Crystal	Symmetry	experiment	Functional	Remark	Result
RbGd₂Ag₃Te₅	Cmcm, No. 63	-	r2SCAN+rVV10	-	energy above hull 0.0 meV/atom; cohesive energy 3.88 eV/atom; density 6.76 g/cm³; formation energy with spin-orbit coupling -1.019 eV/atom
Li₃Pm₂TmSe₆	C2/m, No. 12	-	r2SCAN	4f levels left out	energy above hull 4 meV/atom; density 5.52 g/cm³
Rb₃Pu(AsO₄)₂	C2/m, No. 12	-	r2SCAN	-	energy above hull 27 meV/atom; cohesive energy 4.55 eV/atom; density 5.11 g/cm³; formation energy with spin-orbit coupling -2.112 eV/atom
K₂CaZn₂O₄	C2/m, No. 12	-	r2SCAN	-	energy above hull 49 meV/atom; cohesive energy 3.88 eV/atom; density 3.77 g/cm³
Bi(SeO₃)Br	P2₁2₁2₁, No. 19	-	r2SCAN	-	energy above hull 0.0 meV/atom; cohesive energy 3.46 eV/atom; density 5.90 g/cm³; formation energy with spin-orbit coupling -0.933 eV/atom
MgTe (magnesium telluride)	R3̄m, No. 166	MgTe (phase not stated): cohesive energy 571 kJ/mol (heats of formation); MgTe (wurtzite, P63mc): density 3.85 g/cm³, formation enthalpy -209.3 kJ/mol (298 K)	r2SCAN+rVV10	-	energy above hull 93 meV/atom; cohesive energy 3.10 eV/atom; density 3.45 g/cm³; formation energy with spin-orbit coupling -0.927 eV/atom
K₃RaCu₇S₆	C2/m, No. 12	-	r2SCAN	-	energy above hull 0.0 meV/atom; cohesive energy 3.74 eV/atom; density 4.41 g/cm³; formation energy with spin-orbit coupling -0.855 eV/atom
Rb₂K₅Au₅O₂	Immm, No. 71	-	r2SCAN	-	energy above hull 27 meV/atom; cohesive energy 2.71 eV/atom; density 5.71 g/cm³; formation energy with spin-orbit coupling -0.639 eV/atom
Rb₂CrPu₃O₁₂	C2/m, No. 12	-	r2SCAN+U	-	energy above hull 212 meV/atom; density 6.27 g/cm³
CaAgBiF6	P42nm	-	r2SCAN	-	energy above hull 88 meV/atom; cohesive energy 4.14 eV/atom; density 5.03 g/cm³; formation energy with spin-orbit coupling -2.684 eV/atom
Cs2BiInCl6	P21/c	-	r2SCAN+rVV10	-	energy above hull 96 meV/atom; cohesive energy 3.15 eV/atom; density 3.84 g/cm³; formation energy with spin-orbit coupling -1.642 eV/atom
ordered Rb₀.₂₅Li₀.₇₅US₃	Im3̄, No. 204	-	r2SCAN	-	energy above hull 78 meV/atom; cohesive energy 4.67 eV/atom; density 5.00 g/cm³; formation energy with spin-orbit coupling -1.549 eV/atom
Ca₂Cr(PO₄)₂·2H₂O	P1̄, No. 2	-	r2SCAN+U	-	energy above hull 24 meV/atom; density 3.08 g/cm³
AsIF8	C2/c	-	r2SCAN+rVV10	-	energy above hull 40 meV/atom; cohesive energy 3.11 eV/atom; density 3.78 g/cm³; formation energy with spin-orbit coupling -1.955 eV/atom
Zn₂VIO₇	Pc, No. 7	-	r2SCAN	-	energy above hull 0.0 meV/atom; cohesive energy 4.15 eV/atom; density 4.90 g/cm³; formation energy with spin-orbit coupling -1.528 eV/atom
Tl₄PoBr₂	I4̄2d, No. 122	-	r2SCAN+rVV10	-	energy above hull 26 meV/atom; cohesive energy 2.75 eV/atom; density 8.21 g/cm³; formation energy with spin-orbit coupling -0.548 eV/atom
KTbSnCl6	P-31c	-	r2SCAN+rVV10	4f levels left out	energy above hull 49 meV/atom; density 3.11 g/cm³; formation energy with spin-orbit coupling -2.102 eV/atom
CsTlCl3	I4/m	-	r2SCAN+rVV10	-	energy above hull 13 meV/atom; cohesive energy 3.03 eV/atom; density 4.40 g/cm³; formation energy with spin-orbit coupling -1.595 eV/atom
Ac4N2Se2S	C2/m	-	r2SCAN+rVV10	-	energy above hull 17 meV/atom; cohesive energy 5.80 eV/atom; density 7.74 g/cm³; formation energy with spin-orbit coupling -2.076 eV/atom
C₄H₁₅N₅O₅S	P1̄, No. 2	-	r2SCAN+rVV10	-	energy above hull 95 meV/atom; cohesive energy 4.15 eV/atom; density 1.63 g/cm³
C₂₁H₁₉N₃O₄	P1, No. 1	-	r2SCAN+rVV10	-	energy above hull 208 meV/atom; cohesive energy 5.11 eV/atom; density 1.45 g/cm³
tetragonal Ba₂YCu₃O₆	-	-	r2SCAN	One compound that might be among its lowest competing phases, Ba14Y7Cu20O42 (from the Materials Project, space group P1, with 83 atoms in its primitive cell), went uncalculated, so the energy above the hull may be too low	energy above hull 0.0 meV/atom
BaBOF₃	P2₁/c, No. 14	-	r2SCAN	-	energy above hull 0.0 meV/atom; cohesive energy 5.85 eV/atom; density 4.72 g/cm³
Tl₂Cu(SO₄)₂·6H₂O	P2₁/c, No. 14	-	r2SCAN	-	energy above hull 0.0 meV/atom; cohesive energy 3.81 eV/atom; density 3.79 g/cm³; formation energy with spin-orbit coupling -1.158 eV/atom
La5Mg	C2/m	-	r2SCAN	-	energy above hull 28 meV/atom; cohesive energy 3.59 eV/atom; density 5.49 g/cm³
KSnVCl₆	P312, No. 149	-	r2SCAN+U+rVV10	-	energy above hull 69 meV/atom; density 2.70 g/cm³; formation energy with spin-orbit coupling -1.519 eV/atom
C3N3Cl3	C2/c	-	r2SCAN+rVV10	-	energy above hull 103 meV/atom; cohesive energy 4.65 eV/atom; density 2.05 g/cm³
CsNaPaS₃	P2₁/m, No. 11	-	r2SCAN+rVV10	-	energy above hull 70 meV/atom; cohesive energy 4.68 eV/atom; density 4.31 g/cm³; formation energy with spin-orbit coupling -1.674 eV/atom
KLuBeTe3	Cmcm	-	r2SCAN+rVV10	-	energy above hull 42 meV/atom; cohesive energy 3.98 eV/atom; density 5.49 g/cm³; formation energy with spin-orbit coupling -1.151 eV/atom
CaZrGeO5	P-1	-	r2SCAN	-	energy above hull 10 meV/atom; cohesive energy 6.21 eV/atom; density 4.43 g/cm³
Tl₂CdNpCl₈	P2/m, No. 10	-	r2SCAN+rVV10	-	energy above hull 77 meV/atom; cohesive energy 3.43 eV/atom; density 4.66 g/cm³
NaSrCeBr₆	P3̄1c, No. 163	-	r2SCAN+U	-	energy above hull 27 meV/atom; density 3.79 g/cm³